We ran M06-2X on Nb4Ba5O15 (space group P-3m1) and found that its computed widest gap in the density of states around EF is 7.304 eV and its computed highest occupied to lowest unoccupied eigenvalue gap is 7.304 eV. Experimentally, it has a band gap of 3.78 eV (powder, diffuse reflectance).
When a neutral Pb vacancy (next to 1 Se and 5 Te) in Pb2CdSeTe2 (space group C2/m) (36-atom cell) is calculated with HSE (remark: doubtful: the cells may differ in a second way, such as a distortion that only some of them made, so their differences needn't come from the stated change), the computed widest gap in the density of states around EF is 0.791 eV.
We ran HSE on Cs2BrClF2 (space group I4mm) and found that its computed widest gap in the density of states around EF is 4.396 eV and its computed highest occupied to lowest unoccupied eigenvalue gap is 4.396 eV.
We ran HSE on orthorhombic TaLaO4 and found that its computed widest gap in the density of states around EF is 4.929 eV and its computed highest occupied to lowest unoccupied eigenvalue gap is 4.929 eV.
We ran r2SCAN+rVV10 on a neutral Pb-on-Te antisite defect (site 2 of 3) in Pb7STe6 (space group P-1) (28 atoms per supercell) and found that its computed widest gap in the density of states around EF is 0.228 eV and its computed highest occupied to lowest unoccupied eigenvalue gap is 0.000 eV.
When a Bi dopant on a S site (site 1 of 2) in Ca5SrS6 (space group C2/m) (site fraction 1/18) is calculated with DD-PBE0 (remark: doubtful), the computed widest gap in the density of states around EF is 1.239 eV.
When Sn substituting for As in AsNbO4 (space group P-1) (1 in 6) is calculated with HSE, the computed widest gap in the density of states around EF is 1.502 eV, the computed highest occupied to lowest unoccupied eigenvalue gap is 1.151 eV, the net spin magnetic moment per cell is 1 μ_B and the largest atomic spin magnetic moment is 0.147 μ_B.
When an As dopant on a Te site (site 2 of 2) in Cd4STe3 (space group Amm2) (site fraction 1/12) is calculated with HSE, the computed widest gap in the density of states around EF is 0.921 eV.
We ran HSE on neutral interstitial O in Zn3Cd4MgO8 (space group P3m1) (48 atoms per supercell) and found that its computed widest gap in the density of states around EF is 1.273 eV and its computed highest occupied to lowest unoccupied eigenvalue gap is 1.273 eV.
When Pb4Sn2Se5Te (space group P3m1) is calculated with HSE, the computed widest gap in the density of states around EF is 0.549 eV and the computed highest occupied to lowest unoccupied eigenvalue gap is 0.549 eV.
When a Sb dopant on a Ni site in NiCl2 (space group P6_3mc) (site fraction 1/18) is calculated with rVV10, the computed widest gap in the density of states around EF is 1.090 eV and the computed highest occupied to lowest unoccupied eigenvalue gap is 0.000 eV. Measurements on undoped NiCl2 (R-3m) find a band gap of 4.7 eV (single crystal, 100 K, photoconductivity).
We ran v2-sregTM on In8P7As (space group Amm2) and found that its computed widest gap in the density of states around EF is 0.742 eV and its computed highest occupied to lowest unoccupied eigenvalue gap is 0.742 eV.